| formula | space group | system | theory | remark | result | measured |
|---|---|---|---|---|---|---|
| Ca2B6O11 | P21/c | N dopant on an O site, site 4e at 0.11 0.64 0.03, in the growth that favours it most | r²SCAN with HSE06 band edges | - | formation energy with Fermi level at valence band top (charge 0) 2.71 eV; formation energy with Fermi level at valence band top (charge -1) 5.12 eV | - |
| ZnGaON | Pca21 | Si on Ga's site, in equilibrium with the phases into which the crystal would decompose | r²SCAN with HSE06 band edges | further charges may be stable | formation energy with Fermi level at valence band top (charge +1) -1.73 eV; formation energy with Fermi level at valence band top (charge 0) 0.92 eV | - |
| Sc2TiZn6 | P6/mmm | - | DFT-r2SCAN | - | mean Bader basin volume (Sc) 11.6 Å³; mean Bader basin volume (Ti) 12.5 Å³; mean Bader basin volume (Zn) 18.5 Å³ | - |
| As2Se3 | P21/m | - | r²SCAN+D4 | - | bulk modulus 24 GPa | As2Se3 (amorphous): bulk modulus 14 GPa (adiabatic) |
| C10H20CuN2O6 | P21/c | - | r²SCAN+rVV10 | - | net magnetic moment 0.0 μB/atom | - |
| RbNa2BO3 | Pmmn | interstitial B, in the growth that favours it most | r²SCAN with HSE06 band edges | further charges may be stable | formation energy with Fermi level at valence band top (charge -1) 8.04 eV | - |
| La2C2As4ClF | Pm | - | PET-MAD-S 1.6 (machine-learned potential) | - | formation energy -0.8 eV/atom | - |
| PdNiCu(110) slab | I4mm | 3.7 Å film | DFT-r2SCAN | - | work function 4.9 eV | - |
| CsMo3S3 | P63/m | hole transport | r²SCAN+SOC | The undoped crystal's own electrons and holes change the coefficient by 10 μV/K or more up to 10²⁰ per cm³ at 300 K, up to 10²⁰ at 600 K and up to 10²⁰ at 900 K, and the second set's often at heavier doping and lower temperature too. Those values, of which some even have their sign reversed, hang on the gap, and on giving electrons and holes the same relaxation time. r2SCAN usually makes a gap too narrow. HSE06 gives these bands a gap of 0.02 eV | Seebeck coefficient at 600 K (doping 1e+18 per cm³) -2 μV/K; Seebeck coefficient at 600 K (doping 1e+19 per cm³) -1 μV/K; Seebeck coefficient at 600 K (doping 1e+20 per cm³) 1 μV/K | - |
| Ba2In2O5 | Ima2 | - | r²SCANh | - | theoretical band gap 2.1 eV | optical gap 2.94 eV (at an unstated temperature, by diffuse reflectance spectroscopy, on a polycrystal) |
| Ba3Cu4Si2 | C2/m | - | DFT-r2SCAN | - | plasma frequency 3.21 eV; rms Fermi velocity 4.79 ×10⁵ m/s; resistivity times mean free path 24.6 ×10⁻¹⁶ Ω m²; lowest plasma frequency 1.62 eV; highest plasma frequency 4.93 eV; resistivity times mean free path along best axis 11.2 ×10⁻¹⁶ Ω m² | - |
| Y2Mg2Zn15 | R-3m | - | phonons alone in r²SCAN, at 300 K | - | mean free path of electrons at 300 K in r2SCAN, with any correction for spin-orbit coupling 12.0 nm; phonon-limited resistivity at 300 K 17.85 μΩ cm | - |
| R-3m NaHoS2(0001) on P42/mnm MgF2(110) | - | - | r²SCAN+rVV10 with HSE06 band edges | 4f levels left out | valence offset (film less substrate) 7.59 eV; conduction offset (film less substrate) 1.07 eV | - |
| ErNiBC | P4/nmm | - | DFT-r2SCAN | - | interband ε2 (3 eV) 10; interband ε2 (5 eV) 4.9 | - |
| Cd5Se3Te2 | R3m | - | optB86b-vdW | doubtful: it includes the strain energy of another functional's geometry | formation energy -0.5 eV/atom | - |
| PtPdSi | F-43m | - | DFT-PBEsol | - | formation energy -0.7 eV/atom | - |